Formula & Symmetry & Case & Functional & Remark & Result & expt. \\
\hline
Rb$_{3}$KMn$_{2}$Cl$_{8}$ & #164 & - & HSE06 & - & highest Mn on-site moment magnitude within atom-centered spheres 4.28 μ_B & - \\
CeGa2H2 & P-3m1 & - & r2SCAN & the magnetic order is undecided & maximum local magnetic moment 0.96 μ_B; spontaneous magnetization 0.00 T; magnitude of the spin polarization at the Fermi level 0.00 %; ferromagnetic stabilization energy relative to the lowest competing magnetic order -1 meV per magnetic atom & - \\
Sb$_{8}$S$_{3}$ & #166 & - & rev-vdW-DF2 & - & density 5.79 g/cc; D(E$_{F}$) 0.06 per eV per atom & - \\
AgSnSb$_{2}$Te$_{4}$ & #10 & - & r2SCAN+rVV10 & - & worst-axis ρ$_{0λ}$ 15.3 ×10⁻¹⁶ Ω m² & - \\
LaVNiP$_{2}$ & #119 & - & r2SCAN & - & average volume per atom 17.4 A^3/atom & - \\
Ag2Zn2In2Te3Se3 & P1 & - & r2SCAN & - & mean nearest-neighbour (NN) distance of selenium for a coordination number of 4 2.613 Å & - \\
NdGa3(BO3)4 & R32 & - & r2SCAN & - & mean net atomic charge of Nd from Bader analysis 2.30 e; mean net atomic charge of Ga from Bader analysis 2.09 e; mean net atomic charge of B from Bader analysis 2.43 e; mean net atomic charge of O from Bader analysis -1.52 e & - \\
NaGaGe$_{2}$O$_{6}$ pyroxene & - & at 600 K & r2SCAN & - & lattice thermal conductivity along the a axis within a single 100 nm grain 1.6 W/m-K; single-grain lattice thermal conductivity κ$_{l}$ (b axis, 100 nm grain) 1.9 W/m-K; single-grain lattice thermal conductivity κ$_{l}$ (c axis, 100 nm grain) 2.4 W/m-K & - \\
ZrNbMn$_{2}$ & #123 & - & r2SCAN & - & color coordinate L* 76; CIE a* 1; b* (CIELAB color) 4; C* 4 & - \\
Al$_{2}$PBi & #122 & Si dopant on a P site (Si$_{P}$), 1 in 8 & r2SCAN+SOC & - & substitutional energy 1.98 eV & - \\
Y$_{2}$Pt$_{4}$CuP$_{3}$ & #115 & - & r2SCAN & - & imaginary part of the interband dielectric function at 3 eV 11; imaginary part of the interband dielectric function at 5 eV 7.9 & - \\
KCr$_{5}$Te$_{8}$ & #12 & - & r2SCAN+rVV10 & - & stiffness matrix element C$_{44}$ 23.0 GPa; stiffness matrix element C$_{55}$ 21.6 GPa; stiffness matrix element C$_{66}$ 21.7 GPa; stiffness matrix element C$_{15}$ 4.7 GPa; stiffness matrix element C$_{25}$ 3.5 GPa; stiffness matrix element C$_{35}$ 6.3 GPa & - \\
C5H5Cl3Ti & P21/m & at 0.5 GPa & r2SCAN+D3(BJ) & - & unit cell dimension a 6.390 Å; cell length b 10.27 Å; unit-cell edge length c 6.455 Å; density 1.927 g/cc; average nearest-neighbor distance 1.407 Å; minimum first-shell distance around Ti 2.227 Å & C5H5Cl3Ti (P21/m): a = 6.589, b = 10.395, c = 6.69 Å (296 K, X-ray diffraction, on the paper's own axes) \\
Li$_{4}$ZnN$_{2}$ & #166 & - & r2SCAN & - & unit cell dimension a 3.607 Å; unit-cell edge length c 19.04 Å; density 2.813 g/cc; average nearest-neighbor distance 1.956 Å & - \\
melt-quenched amorphous silicon aluminum oxide (Al/(Si+Al) = 0.38) & - & - & r2SCAN+rVV10 & a learned potential made the glass & harmonic lattice specific heat C$_{V}$ at 500 K 0.985 J/g·K; harmonic lattice specific heat C$_{V}$ at 600 K 1.05 J/g·K & - \\
WFe$_{2}$Zn & #225 & - & r2SCAN & - & closest Fe–Zn contact distance 2.56 Å; closest W–Fe contact distance 2.56 Å & - \\
MoFeNi$_{14}$ & #123 & - & r2SCAN + spin-orbit coupling & - & spin magnetisation 0.73 T & - \\
Li3Ca2RuO6 & C2/m & 99Ru Mössbauer spectrum & r2SCAN & - & Ru isomer shift relative to Ru metal 0.03 mm/s; e²qQ for Ru 0.17 mm/s; main component V$_{zz}$ of the EFG tensor at Ru 2.15 ×10²¹ V/m²; EFG asymmetry (Ru) 0.48 & - \\
SrZrN$_{2}$ & #166 & - & Boltzmann equation in the hybrid HSE06 & - & coherence fraction κ$_{C}$/κ$_{L}$ at 300 K (HSE06, BTE) 7.31 %; ratio of κ$_{L}$ along the most conductive direction to that along the least conductive at 300 K (Boltzmann transport, HSE06) 1.30; lowest principal lattice thermal conductivity (LTC) at 300 K from an HSE06 phonon BTE calculation 4.24 W/m-K; average phonon linewidth-to-frequency ratio at 300 K from the Boltzmann transport equation with HSE06 5.91 %; average lattice thermal conductivity at 300 K (HSE06) 5.09 W/m-K & - \\
Cs4AgBr3 & Cmmm & - & r2SCAN+rVV10 shifted to the HSE06 gap & - & refractive index n (λ → ∞) 1.80; high-frequency dielectric constant ε$_{∞}$ 3.24; refractive index at 589 nm 1.95; optical birefringence (λ → ∞) 0.019; refractive-index anisotropy at 589 nm 0.085; direct optical absorption onset E$_{onset}$ at 1 μm⁻¹ 2.73 eV & - \\
titanium (Ti) & #191 & -1.2% uniaxial strain along [1-100] & PBEsol & - & average volume per atom 16.4 A^3/atom & unstrained Ti (P63/mmc): volume = 17.66 Å³/atom (diffraction) \\
Ca2ZnN2 & I4/mmm & - & r2SCAN+rVV10 & - & calculated band gap 0.95 eV & optical gap = 1.6 eV (roughly, an indirect gap, at 300 K, by diffuse reflectance, on a polycrystal) \\
Ru-1212 (Sr$_{2}$EuCu$_{2}$RuO$_{8}$) & #123 & - & r2SCAN+U & - & Ru 4d orbital occupancy per atom 5.6; occupied Ru 4d band centre relative to the VBM -4.82 eV; O 2p orbital occupancy per atom 5.1; occupied O 2p band centre relative to the VBM -3.00 eV & - \\
Ca6In5Ga & Cmmm & - & r2SCAN & - & imaginary part of the interband dielectric function at 3 eV 8.4; imaginary part of the interband dielectric function at 5 eV 5.2 & - \\